Calculations on C10H22Br2N4O2 [P-1] with r2SCAN+rVV10 yield a calculated change in the smallest direct energy gap per unit volumetric strain of 0.13 eV and a bulk modulus −V(∂P/∂V) of 17.7 GPa.
Calculations on BaRh2GeAs [I4mm] with DFT-r2SCAN yield an average QTAIM atomic volume of Ba of 26.8 Å³, an average QTAIM atomic volume of Rh of 19.0 Å³, an average QTAIM atomic volume of Ge of 21.3 Å³ and an average QTAIM atomic volume of As of 22.1 Å³.
Calculations on trigonal Cl9 Cs3 Na2 Np1 [No. 164] with r2SCAN+U yield a net magnetization of 0.072 T.
Calculations on orthorhombic Gd1 S3 Y1 [No. 62] with DFT-r2SCAN yield a number of electrons in occupied 5d states per Gd atom of 1.8, a number of electrons in occupied 4f states per Gd atom of 7.1, a band center ε_4f − E$_{VBM}$ of occupied Gd states of -4.70 eV, a number of electrons in occupied 4d states per Y atom of 1.8, a number of electrons in occupied 3p states per S atom of 4.7 and a band center ε_3p − E$_{VBM}$ of occupied S states of -2.22 eV.
With DFT-r2SCAN, we obtain for orthorhombic S1 Te1 U1 [No. 62] a magnetic moment per atom of 0.0 μB per atom. As measured, it has a net moment of 0.54 μB/atom (at 5 K, by magnetisation measurements, on a single crystal).
With DFT-r2SCAN, we obtain for the (10-10) surface of δ-MoN [P63mc] (ending in 2 N over 2 Mo) an electron work function of 4.4 eV. In experiments on MoN (phase not stated), the work function is 5.33 eV (capacitor top electrode material).
Calculations on La2NI3 [C2/m] (at 600 K) with r2SCAN+rVV10 yield a lattice thermal conductivity κ$_l$ in the b direction of 1.4 W/(m K).
Calculations on rhombohedral Cs1 I6 Rb2 Sc1 [No. 146] with r2SCAN+rVV10 yield an average QTAIM atomic volume of Cs of 39.8 Å³, an average QTAIM atomic volume of Rb of 31.0 Å³, an average QTAIM atomic volume of Sc of 11.5 Å³ and an average QTAIM atomic volume of I of 56.7 Å³.
Calculations on Fe3PdNi4 [Pmma] with DFT-PBEsol yield an electronic DOS in a window of about ±0.4 eV centered on the Fermi energy of 0.833 states/eV per atom, a spin polarization around the Fermi energy of -48.61 % and a largest on-site spin moment of 2.824 μB.
Calculations on cubic Cu3 Hf1 Na1 Se4 [No. 215] with DFT-HSE06 yield a calculated min. direct gap of 2.79 eV, a density of 5.39 g/cm^3 and an energy above the lowest-energy combination of other phases of 29 meV/atom.
Calculations on tetragonal Br4 S1 Tl6 [No. 128] with DFT-HSE06 yield a calculated energy band gap of 2.1 eV.
With r2SCAN+U, we obtain for monoclinic Ga1 Mo1 O4 [No. 14] a ΔE$_f$ of -2.0 eV/atom.
With DFT-r2SCAN, we obtain for tetragonal Co3 Fe1 Ti4 [No. 123] a plasma frequency of 4.33 eV, a root-mean-square Fermi velocity of 4.34 ×10⁵ m/s, a product of resistivity and mean free path of 11.8 ×10⁻¹⁶ Ω m² and a transport spin polarization P$_t$ of 53 %.
With r2SCAN+rVV10, we obtain for orthorhombic H4 S3 Sr1 [No. 26] a H–S nearest-neighbor distance of 1.34 Å and a Sr–S nearest-neighbor distance of 3.04 Å.
Calculations on rhombohedral Mo2 V3 [No. 166] (-2.25% uniaxial strain along [0001]) with r2SCAN+SOC yield an electronic DOS in a window of about ±0.2 eV centered on the Fermi energy of 0.956 states/eV per atom, an elastic strain energy of 3.264 meV/atom and a uniaxial tensile stress (negative in compression) of -2.471 GPa.
With MACE-MPA-0 (machine-learned potential), we obtain for rhombohedral Ga3 Ge1 Rh4 [No. 146] an atomic volume of 14 Å³ per atom.
Calculations on HfTa3C2 [P-3m1] with DFT (LDA) yield a modulus of rigidity of 95 GPa and a Young's modulus of 253 GPa.
Calculations on Si$_{0.6}$B$_{0.2}$Ca$_{0.2}$O$_{1.7}$ glass with r2SCAN with HSE06's shift (remark: a learned potential made the glass) yield a calculated Tauc-plot optical bandgap of 6.885 eV and an optical constant n at 633 nm of 1.536.
With DFT-r2SCAN, we obtain for the (110) tetragonal Ir4 La5 Sn10 surface [No. 127] (outermost layer 2 Sn, subsurface 2 La) an electron work function of 3.9 eV.
With r2SCAN+rVV10, we obtain for Cs2AuH [Cmcm] a first-order pressure coefficient of the electronic gap of -179 meV/GPa, a calculated derivative of the band gap with respect to ln V of 2.25 eV, a calculated change in the smallest direct energy gap per unit volumetric strain of 2.23 eV and a bulk modulus −V(∂P/∂V) of 12.6 GPa.
Calculations on orthorhombic Au1 Pd5 Ti6 [No. 71] with DFT-r2SCAN yield a plasma frequency of 4.62 eV, a root-mean-square Fermi velocity of 4.08 ×10⁵ m/s, a product of resistivity and mean free path of 9.92 ×10⁻¹⁶ Ω m², a lowest plasma frequency ω$_p$ of 4.18 eV, a largest principal value of ω$_p$ of 5.23 eV and a figure of merit ρλ along the optimal transport axis of 8.06 ×10⁻¹⁶ Ω m².
Calculations on rhombohedral Re3 Sc2 V1 [No. 166] with DFT-r2SCAN (remark: the magnetic order is undecided) yield a largest local moment of 0.21 μB, a net magnetization of 0.02 T, a Fermi-level spin polarization magnitude of 4 % and an energy change from FM to the most stable non-FM ordering of 2 meV per magnetic atom.
With r2SCAN+rVV10, we obtain for monoclinic Cl4 F2 Tl2 U1 [No. 12] a magnitude of the U spin magnetic moment with spin-orbit coupling of 1.48 μB.
With DFT-HSE06, we obtain for a neutral P antisite on the Ga site ($\mathrm{P_{Ga}}$) (site 2 of 4) in trigonal Ga4 N1 P3 [No. 156] (32-atom cell, from the pure elements) (remark: doubtful: it includes the strain energy of another functional's geometry) an energy of formation of 1.8 eV.